Q: What does PBEsol give for AuCrTe4 (P2/m)?
A: The plasma frequency per spin channel is 1.2 eV, the density of states at the Fermi level per spin is 0.14 per eV per atom, the electron-phonon coupling strength for carriers of either spin is 0.26 and the transport electron-phonon coupling constant for each spin channel is 0.28.

Q: What does r2SCAN give for LaAuZn2 (Amm2)?
A: The absorptive part of the interband relative permittivity at 0.5 eV is 96, the absorptive part of the interband relative permittivity at 0.75 eV is 61, the absorptive part of the interband relative permittivity at 1 eV is 47, the absorptive part of the interband relative permittivity at 1.25 eV is 34, the absorptive part of the interband relative permittivity at 1.5 eV is 27 and the absorptive part of the interband relative permittivity at 2 eV is 21.

Q: What does r2SCAN give for CaGe2Pt5 (Immm)?
A: The rigidity modulus is 62.5 GPa, the Young's modulus of elasticity is 167 GPa, the negative ratio of transverse to axial strain is 0.33, the density is 14 g/cm³, the bulk modulus −V(∂P/∂V) is 163 GPa and the universal anisotropic index is 0.51.

Task: estimate the r2SCAN shifted to the HSE06 gap result for MgSiO3 (Pna21).
Answer: long-wavelength refractive index 1.62, optical permittivity ε_opt 2.62, real refractive index (589 nm) 1.63, optical anisotropy Δn in the long-wavelength limit 0.003, Δn at 589 nm 0.003 and V_d 81
As measured, MgSiO3 (Pbca) has an electronic permittivity of 2.76 (along a, 60 K, polarised infrared reflectance). As measured, MgSiO3 (clinoenstatite) has a refractive index of 1.654 (at 589 nm, single listed index). As measured, MgSiO3 (enstatite, Pbca) has a size of the birefringence of 0.009 (single crystal, at 589 nm, natural mineral, gamma minus alpha).

Task: estimate the r2SCAN result for AgAuCu2 (Fm-3m).
Answer: real part of the dielectric constant at a wavelength of 633 nm -13 and imaginary part of the dielectric function at 633 nm 5.5

Task: estimate the HSE06+D3 result for Cl6InTl (C2) (-1.2% biaxial strain in the (001) plane).
Answer: longest Cl–X distance (X = first-shell neighbor) 2.593 Å and lattice strain Δd/d_0 of the (001) planes 0.502 %

Q: What does r2SCAN give for CrCuSe3Sr (P21/m)?
A: The electron effective mass m_n* (density of states) is 5.2 m_e, the effective conduction band density of states (300 K) is 3e+20 per cm³, the gap to the next-higher conduction band in the same spin channel is 0.00 eV, the effective mass of a hole (m*_h) is 0.90 m_e, the valence band DOS mass is 2.3 m_e and the effective density of states in the valence band at 300 K is 8.7e+19 per cm³.

Task: estimate the r2SCAN result for Sr2AuZn3Sn4 (P-4m2).
Answer: absorptive part of the interband relative permittivity at 0.5 eV 76, absorptive part of the interband relative permittivity at 0.75 eV 31, absorptive part of the interband relative permittivity at 1 eV 19, absorptive part of the interband relative permittivity at 1.25 eV 13, absorptive part of the interband relative permittivity at 1.5 eV 13 and absorptive part of the interband relative permittivity at 2 eV 23

Task: estimate the r2SCAN result for Ca3LaPt8 (P3m1).
Answer: absorptive part of the interband relative permittivity at 0.5 eV 45, absorptive part of the interband relative permittivity at 0.75 eV 49, absorptive part of the interband relative permittivity at 1 eV 42, absorptive part of the interband relative permittivity at 1.25 eV 36, absorptive part of the interband relative permittivity at 1.5 eV 28 and absorptive part of the interband relative permittivity at 2 eV 18

Task: estimate the r2SCAN with HSE06 band edges result for a H(i) center in B6Ba6O18SrZr (R-3) (in the growth that favours it most).
Answer: E_form at the VBM (q = +1) -1.52 eV and E_form at the VBM (q = -1) 5.36 eV

Q: What does r2SCAN give for AgPdSc2 (Fm-3m)?
A: The K_0 is 105 GPa.

Q: What does PBEsol give for CsF6HgIn (P312)?
A: The K_0 is 26 GPa.

Task: estimate the r2SCAN+rVV10 result for Rb3Ho3PaS8 (R-3m).
Answer: electron effective mass m_n* (density of states) 0.72 m_e, effective conduction band density of states (300 K) 1.5e+19 per cm³, gap to the next-higher conduction band in the same spin channel 0.16 eV, valence band DOS mass 15 m_e, effective density of states in the valence band at 300 K 1.5e+21 per cm³ and energy offset ΔE to the next same-spin valence band 2.23 eV

Q: What does r2SCAN give for SrGa2SiO6 (C2/c)?
A: The hole effective mass at 12° from the a axis is 1.7 m_e, the m_h* along b is 3.8 m_e and the hole effective mass at 12 degrees from the direction perpendicular to the ab plane is 4.4 m_e.

Q: What does r2SCAN with spin–orbit coupling give for NaSn(CO3)(PO4) (P21/m)?
A: The hole-band spin splitting is 0.00 meV, the valence-band spin-splitting coefficient α is 0.00 eV Å, the conduction-band spin splitting Δ_c is 0.00 meV and the spin-splitting coefficient α_CB is 0.00 eV Å.

Task: estimate the LDA result for Sb2Sn2Te5 (P-3m1).
Answer: area-averaged γ of the equilibrium crystal shape (ECS) 0.27 J/m2, proportion of the equilibrium particle surface occupied by the dominant facet type 48 %, equilibrium morphology flatness 2.214, elongation of the Wulff polyhedron 1, equilibrium crystal shape (ECS) sphericity Ψ 0.80 and E_form (5 nm NP) -0.107 eV per atom

Task: estimate the r2SCAN result for LaAlO3 (P-1).
Answer: hull distance 84 meV atom⁻¹, cohesion energy 6.74 eV per atom and density 5.10 g/cm³
Measurements on LaAlO3 (perovskite, R-3c) find a density of 6.532 g/cm³ (from unit-cell volume).

Q: What does r2SCAN+rVV10 give for C13H10BrNO (P21)?
A: The electron effective mass m_n* (density of states) is 4.6 m_e, the effective conduction band density of states (300 K) is 2.5e+20 per cm³, the gap to the next-higher conduction band is 0.00 eV, the effective mass of a hole (m*_h) is 4.2 m_e, the valence band DOS mass is 9.2 m_e and the effective density of states in the valence band at 300 K is 7e+20 per cm³.

Q: What does r2SCAN+rVV10 with HSE06 band edges give for sodium chloride (110) on top of indium phosphate (112)?
A: The hole barrier from the film into the substrate is -0.332 eV and the electron barrier from the substrate into the film is 1.83 eV.

Task: estimate the HSE06 result for Li4Rb4SeTe3 (I4mm).
Answer: calculated band-gap energy 3.05 eV

Task: estimate the r2SCAN with spin–orbit coupling result for holes in HfSnO4 (I41md).
Answer: 600 K Seebeck coefficient when doped to 1e+18 carriers per cubic centimeter 660 μV K⁻¹, 600 K Seebeck coefficient when doped to 1e+19 carriers per cubic centimeter 463 μV K⁻¹, 600 K Seebeck coefficient when doped to 1e+20 carriers per cubic centimeter 268 μV K⁻¹ and 600 K Seebeck coefficient when doped to 1e+21 carriers per cubic centimeter 104 μV K⁻¹

Q: What does r2SCAN give for Ga2RhTa (P4/mmm)?
A: The 400–700 nm absorption cross section per volume of a sphere in water in the small-particle limit is 15 μm²/μm³ and the 700–1350 nm absorption cross section per volume of a sphere in water in the small-particle limit is 4.6 μm²/μm³.

Q: What does r2SCAN give for Al3GePt4Sr2 (P-4m2)?
A: The principal EFG component V_zz at the Sr site is 1.71 ×10²¹ V/m², the η_Q(Sr) is 0.61, the absolute value of eQV_zz/h at the strontium nucleus is 12.6 MHz, the highest Sr NQR frequency is 2.03 MHz, the principal EFG component V_zz at the Ge site is -2.46 ×10²¹ V/m² and the η_Q(Ge) is 0.00.

Task: estimate the r2SCAN result for Bi2O6S (C2/c) (at 300 K).
Answer: frequency at which the normalised accumulated lattice thermal conductivity reaches 50% 56 cm⁻¹ and frequency at which the normalised accumulated lattice thermal conductivity reaches 90% 406 cm⁻¹